First-principles data

r2SCAN meta-GGA gives Hg2PdNpO6 (space group C2/m) a Np-projected spin moment magnitude from a calculation with spin-orbit coupling of 0.89 μB. r2SCAN meta-GGA gives K2LiAlH6 (space group R-3m) an ω_max of 1545 cm^-1, a ⟨ω_ph⟩ of 660 cm^-1, a Debye temperature from the mean phonon frequency of 1266 K, a width of the widest forbidden frequency range between phonon bands of 159 cm^-1, a zero-point energy (ZPE) of 122.7 meV/atom and an isochoric specific heat capacity (298 K) of 1.11 J/(g K). r2SCAN meta-GGA gives Ta3WMn2 (space group P4/mmm) a volume of 15 Å3/atom. PET-OMAD-S (machine-learned potential) predicts that tetragonal ZrO2 has an incompressibility of 183 GPa. Measurements on ZrO2 (P21/c) find a bulk modulus of 187 GPa (single crystal, average of single-crystal elastic constants from Brillouin scattering). r2SCAN meta-GGA gives Zr3VBeB7 (space group P3m1) a r2SCAN resistivity of a square wire of width 8 nm at 300 K of 32.4 uOhm cm. r2SCAN meta-GGA predicts that SiO2 (space group I-42d) has a volume of 15 Å3/atom. Measurements on SiO2 (P3221) find a volume of 12.54 Å³/atom (diffraction). r2SCAN+rVV10 gives Ti2Sn (space group P63/mmc) (ε_[11-20] = +1.5%, uniaxial) a volume of 18 Å3/atom. Measurements on unstrained Ti2Sn (P63/mmc) find a volume of 17.81 Å³/atom (diffraction). r2SCAN+SOC gives negative charge carriers (e⁻) in Sr2BiInO6 (space group P21/c) a maximum S²σ/τ at 900 K of 15 ×10¹⁰ W/(m K² s). r2SCAN+rVV10 predicts that Ag2HgI4 (space group I-4) has an incompressibility of 20 GPa. r2SCAN+rVV10 predicts that Rb2KAg3As2 (space group R-3m) has a mean Bader atomic volume of rubidium of 27.3 Å³, a mean Bader atomic volume of potassium of 25.0 Å³, a mean Bader atomic volume of silver of 25.8 Å³ and a mean Bader atomic volume of arsenic of 36.5 Å³. r2SCAN meta-GGA predicts that GaAl3N3As (space group R3m) has a heat of formation of -0.8 eV/atom. B3LYP gives SrIn2As2 (space group P63/mmc) a volume of 30 Å3/atom. the study of doping limits (r2SCAN, against HSE06's band edges) gives CsLaZnTe3 (space group Cmcm) an n-type doping limit (E_CBM − E_F) of 0.35 eV, a p-type doping limit above the VBM of 0.00 eV and a larger of the doping-limit offsets E_C − E_lim(n) and E_lim(p) − E_V of 0.35 eV. r2SCAN+SOC gives electrons in LaAgMo2O8 (space group I-4) a Seebeck coefficient S at T = 300 K and doping concentration 1e+18 cm⁻³ of -634 μV/K, a Seebeck coefficient S at T = 300 K and doping concentration 1e+19 cm⁻³ of -436 μV/K, a Seebeck coefficient S at T = 300 K and doping concentration 1e+20 cm⁻³ of -239 μV/K and a Seebeck coefficient S at T = 300 K and doping concentration 1e+21 cm⁻³ of -64 μV/K. LDA (VWN) gives cubic Laves phase NbCo2 (+1% (001) biaxial strain) a density of electronic states g(E) within roughly 0.2 eV on either side of the Fermi level of 1.608 states/eV per atom. r2SCAN meta-GGA predicts that Ti6MnBi2 (space group P-62m) has a ρλ product along the least favorable axis of 121 ×10⁻¹⁶ Ω m². r2SCAN with HSE06 band edges gives S-site F in MgCd2S3 (space group Imm2) (2b site (0, 0.5, 0.27), under growth conditions most favorable to the defect) (remark: further charges may be stable) a defect formation energy at the valence band maximum (q = +1) of -0.47 eV and a defect formation energy at the valence band maximum (q = -1) of 4.18 eV. HSE06 hybrid DFT predicts that ordered Hf0.5Zr0.5STe (space group P-3m1) (+1.5% (0001) biaxial strain) has a calculated band-gap energy of 0.0 eV. r2SCAN meta-GGA predicts that YAg3 (space group Pmmn) has a density of electronic states at ε_F of 0.41 per eV per atom. DFT (PBEsol) gives CaMg2PAs (space group Cm) a volume of 22 Å3/atom. r2SCAN and HSE06 gives ZnMnS2 (space group P3m1) a highest polar longitudinal optical phonon frequency of 348 cm^-1. r2SCAN+rVV10 gives FrGdHgS3 (space group Cmcm) a d_NN(Hg–S) of 2.47 Å, a d_NN(Gd–S) of 2.81 Å and a d_NN(Fr–S) of 3.55 Å. PET-MAD-S 1.6 (machine-learned potential) predicts that W2Nb2CN (space group P3m1) (remark: without LO-TO splitting) has a top zone-centre optical mode of 621 cm^-1. r2SCAN+rVV10 gives K2ScNpTe4 (space group P2/m) a cohesive energy (E_coh) of 4.07 eV/atom and a volumetric mass density of 5.25 g/cm^3. r2SCAN meta-GGA gives Hf3CN2 (space group Immm) a density of electronic states g(E) within roughly 0.2 eV on either side of the Fermi level of 0.245 states/eV per atom. r2SCAN meta-GGA gives Ca3Mn2Cu2Sb4 (space group P-3m1) a volume of 25 Å3/atom. r2SCAN meta-GGA gives Ba5Ag4Zn (space group P4/mmm) a ρλ product along the least favorable axis of 19.9 ×10⁻¹⁶ Ω m². HISS predicts that Ga-site Si in CoGaSn (space group F-43m) (on 1 of 8 sublattice sites) has a density of electronic states g(E) within roughly 0.4 eV on either side of the Fermi level of 0.423 states/eV per atom. DFT-LDA predicts that CaZn2 (space group Imma) has a G_iso of 28.1 GPa, a Young's modulus of a randomly oriented polycrystal of 72.7 GPa, a polycrystalline Poisson's ratio ν of 0.293, an elastic tensor component C11 of 130 GPa, an elastic tensor component C12 of 19.1 GPa and an elastic tensor component C13 of 42.3 GPa. r2SCAN+rVV10 shifted to the HSE06 gap gives Tl2HgNpBr6 (space group R3) a static index of refraction (electronic only) of 2.00, a high-frequency dielectric constant ε_∞ of 3.98, a refractive index at 589 nm of 2.11, a birefringence Δn at long wavelengths of 0.079, an optical anisotropy Δn (589 nm) of 0.113 and a photon energy hν at the 1 per micron onset of direct absorption of 2.35 eV. r2SCAN+rVV10 gives PtAu2Sb6 (space group P-31m) a density of states at the Fermi level with spin-orbit coupling of 0.38 per eV per atom. r2SCAN+rVV10 predicts that Im-3m Ta(110) on C2/m As2Te3(201) has a shortest distance across the interface of 2.52 Å and an interfacial dipole of 0.48 eV.